DFT results

1T-titanium disulphide (space group P-3m1, no. 164) / r²SCAN / ΔE_f -1.50 eV per atom [observed: formation enthalpy = -426.9 kJ/mol (powder, combustion calorimetry)]
zirconium orthogermanate (space group I41/a, no. 88), temperature: 300 / Boltzmann equation in PET-MAD, on a structure that the potential relaxed and DFT didn't / average κ_L at room temperature (MLIP, BTE) 12.89 W m⁻¹ K⁻¹ / largest principal value of the lattice thermal conductivity tensor at room temperature (machine learning interatomic potential, phonon BTE) 14.97 W m⁻¹ K⁻¹ / min. principal κ_L (300 K, BTE, MLIP) 8.71 W m⁻¹ K⁻¹ / max-to-min anisotropy ratio of the phonon thermal conductivity at room temperature from BTE calculations with a machine-learned force field 1.72 / directionally averaged lattice thermal conductivity κ_L of the isotopically pure crystal at room temperature from the phonon BTE with an ML potential 13.19 W m⁻¹ K⁻¹ / average fractional linewidth Γ/ω at room temperature from the phonon BTE with an ML potential 1.10 %
Ni3PtO (space group Pm-3m, no. 221) / r²SCAN / real dielectric function ε_1(633 nm) -6.1 / absorptive part ε_2 of the complex permittivity for 633 nm light 20
Zr9Sn3C8 (space group R-3m), (0001) surface / r²SCAN / workfunction 5.12 eV
Ba2BiSbTe5 (space group Cmc21) / r²SCAN+rVV10 / V_zz at the Bi nucleus -13.7 ×10²¹ V/m² / asymmetry parameter η of the Bi EFG tensor 0.26 / absolute value of the nuclear quadrupole coupling constant of bismuth 140 MHz / frequency of the uppermost Bi NQR line 23.2 MHz / V_zz at the Sb nucleus -8.16 ×10²¹ V/m² / asymmetry parameter η of the Sb EFG tensor 0.99
C11H6Li2N6O (space group Ima2, no. 46) / r²SCAN+rVV10 / effective hole mass along the crystallographic c axis 17 mₑ
Mn2Ni3Al (space group P-3m1, no. 164) / r²SCAN / net spin moment 1.60 Bohr magnetons per atom
Bi3NF6 (space group Pbcm, no. 57) / r²SCAN shifted to the HSE06 gap / direct optical absorption onset E_onset at 1 μm⁻¹ 4.39 eV / calculated energy difference ΔE (absorption onset minus band gap) 0.42 eV / direct optical absorption onset E_onset at 10 μm⁻¹ 5.29 eV / 589 nm absorption coefficient due to k-conserving transitions 0.00 per μm / ideal solar cell efficiency for a 0.5 μm thick absorber with direct absorption only 0.0 %
Pr5Bi3 (space group P63/mcm, no. 193) / r²SCAN+rVV10 / unscreened plasma energy of the conduction electrons 2.72 eV / minimum principal-axis bare plasma energy ħω_p,min 1.97 eV / solar-weighted absorptance of an optically thick sample 56 % / luminous transmittance T_lum for a 10 nm thin film 37 % / average interband dielectric loss factor ε″ over the 800–2500 nm band 14
body-centered cubic elemental rubidium / r²SCAN / lightness in the CIE L*a*b* color space 93 / a* (CIELAB colour) -1 / color parameter b* 6 / C*_ab 6
Ba2Cu6As5 (space group I4/mmm, no. 139) / r²SCAN (remark: metallic, and in good metals electrons carry most of the heat) / bulk modulus divided by modulus of rigidity 2.39 / v_l 3.99 km/s / S-wave velocity V_S 2.07 km/s / mean sound speed 2.31 km/s / characteristic Debye temperature Θ 256 K / amorphous limit of the lattice thermal conductivity 0.62 W m⁻¹ K⁻¹
Pbcn FeAl3Si2(001) on I-4 ZnIn2Te4(100) / r²SCAN+rVV10 / minimum atom–atom distance between film and substrate 2.52 angstrom / interfacial dipole shift -0.632 eV
Mg3ZnSn3 (space group Cmmm, no. 65), 119Sn Mössbauer resonance / r²SCAN / average Mössbauer isomer shift (IS) referenced to CaSnO3 or SnO2 2.36 mm/s
Ca3Cu2Be2P4 (space group P-3m1) / PBEsol / K_0 83 GPa
ZrTeSeS (space group P21/m, no. 11) / r²SCAN+rVV10 / elastic shear modulus 23.7 GPa / modulus of elasticity 59.1 GPa / Poisson's ratio ν 0.25 / volumetric mass density 5.58 g/cm3 / bulk modulus B 34.4 GPa / A_U 1.8
Nb3W5 (space group Im-3m) / LDA / mean atomic volume 16.0 Å³/atom
Li2CeSbS4 (space group Imma, no. 74) / r²SCAN / E_hull 57 meV/atom / cohesive energy 4.07 eV per atom / volumetric mass density 3.86 g/cm3 / formation energy per atom including spin-orbit coupling -1.377 eV per atom
Ba3Rh8B6 (space group Fmmm, no. 69) / r²SCAN / density of states at the Fermi energy 0.27 per eV per atom
LiTa3O8 (space group C2/c, no. 15), holes / r²SCAN + SOC / thermopower at 900 K for a doping level of 1e+18 cm⁻³ 808 μV K⁻¹ / thermopower at 900 K for a doping level of 1e+19 cm⁻³ 610 μV K⁻¹ / thermopower at 900 K for a doping level of 1e+20 cm⁻³ 412 μV K⁻¹ / thermopower at 900 K for a doping level of 1e+21 cm⁻³ 221 μV K⁻¹
cubic double perovskite Ba2LuBiO6 / r²SCAN / E_hull 0.0 meV/atom / cohesive energy 5.45 eV per atom / volumetric mass density 8.07 g/cm3 / formation energy per atom including spin-orbit coupling -2.627 eV per atom
La4As2PSe (space group P2/m) / r²SCAN+rVV10 (remark: metallic, and in good metals electrons carry most of the heat) / bulk modulus divided by modulus of rigidity 1.68 / v_l 4.78 km/s / S-wave velocity V_S 2.75 km/s / mean sound speed 3.06 km/s / characteristic Debye temperature Θ 297 K / amorphous limit of the lattice thermal conductivity 0.61 W m⁻¹ K⁻¹
Y3Te2S (space group C2/m) / r²SCAN+rVV10 / occupied S 3p band centre relative to E_F -5.64 eV
NaPbAs (space group P63mc) / r²SCAN+rVV10 shifted to the HSE06 gap / real part of the refractive index at 589 nm with the electric field perpendicular to c 5.18 / refractive index for 589 nm light polarised parallel to the c-axis 4.17
NaSbBr4 (space group C2/c, no. 15) / r²SCAN+rVV10 / E_hull 19 meV/atom / cohesive energy 2.67 eV per atom / volumetric mass density 4.04 g/cm3 / formation energy per atom including spin-orbit coupling -1.016 eV per atom